Simulation summary

CCs2F2O3Pb2Te (space group P-6m2)
functional: hybrid DFT (HSE06)
calculated bandgap: 1.90 eV

Lu3Si/HfO2
functional: r2SCAN with HSE06 band edges
remark: a learned potential made the glass; doubtful
Φ_Bp: 4.555 eV

AlNi6Se2 (space group I4mm)
functional: DFT (PBEsol)
remark: doubtful: the average over energy may be far from the value at the Fermi level itself, and can even change the other way
electronic DOS in a window of about ±0.2 eV centered on the Fermi energy: 0.651 states/eV per atom

Hg2GeSiAs4 (space group I-4), interstitial H
functional: r2SCAN+rVV10 with HSE06 band edges
(+1/0) level relative to the valence band maximum: 0.09 eV
(+1/0) level's depth below the conduction band minimum: 0.00 eV

VSn2O6 (space group C2/m)
functional: LAK
highest spin magnetic moment among all atomic sites: 1.023 Bohr magnetons

Au2BiGe (space group R-3m)
functional: DFT (r2SCAN)
reflectance dip wavelength: 540 nm
R_min at the reflectivity dip: 74 %

(001)-oriented F10NbSb surface (space group P-1), F-terminated, with F and F beneath
functional: r2SCAN+rVV10
outward shift δz of outer F atoms with respect to mid-slab: -0.01 Å

CsRbTe2Tl2 (space group P-3m1)
functional: hybrid DFT (HSE06)
calculated bandgap: 1.78 eV

GaS (space group R3m), under biaxial strain of +3% in the (0001) plane, other dimensions fixed
functional: r2SCAN+D3(BJ)
⟨d_NN⟩: 2.360 Å
minimum first-shell distance around Ga: 2.360 Å
longest Ga–neighbour distance in the first coordination sphere: 2.442 Å

NScZr (space group P-6m2), under biaxial strain of -1.5% in the (11-20) plane
functional: DFT (PBEsol)
remark: without LO-TO splitting
ω_max(Γ): 574 1/cm

O20P4V3W (space group P2)
functional: r2SCAN+U+rVV10
calculated density: 4.22 g cm⁻³

Cs2MgTe2 (space group Ibam)
functional: r2SCAN+rVV10
electron effective mass along the c axis: 0.25 mₑ
electron effective mass along [100]: 0.26 mₑ
electron effective mass along the b axis: 0.28 mₑ

Ga3Pt5 (space group Pbam), -3% uniaxial strain parallel to [001]
functional: PET-MAD-S 1.6 (machine-learned potential)
atomic volume: 15.0 Å3/atom
lab value: unstrained Ga3Pt5 (Cmmm): volume = 14.74 Å³/atom (diffraction)

AgLaRhY (space group F-43m)
functional: DFT (r2SCAN)
C11: 121 GPa
C12: 62.0 GPa
C44: 10.8 GPa

Au3TaTe4 (space group P-43m), temperature: 300
functional: r2SCAN+rVV10
largest principal value of the r2SCAN BTE lattice thermal conductivity tensor at 300 K: 1.83 W/(m·K)
directionally averaged lattice thermal conductivity κ_l at 300 K for a monoisotopic composition (Peierls–Boltzmann equation, r2SCAN): 1.83 W/(m·K)
τ_4ph⁻¹/τ_tot⁻¹ for heat-carrying modes (r2SCAN-BTE, T = 300 K): 21.2 %
mean free path above which phonons carry half of the heat at 300 K (Boltzmann transport, r²SCAN): 89.9 nm
BTE-calculated LTC along the a axis at 300 K using r2SCAN: 1.83 W/(m·K)
κ_lat,b (300 K, BTE, r2SCAN): 1.83 W/(m·K)

Ni3SbSn2 (space group P4/mmm)
functional: DFT (r2SCAN)
calculated bandgap: 0.00 eV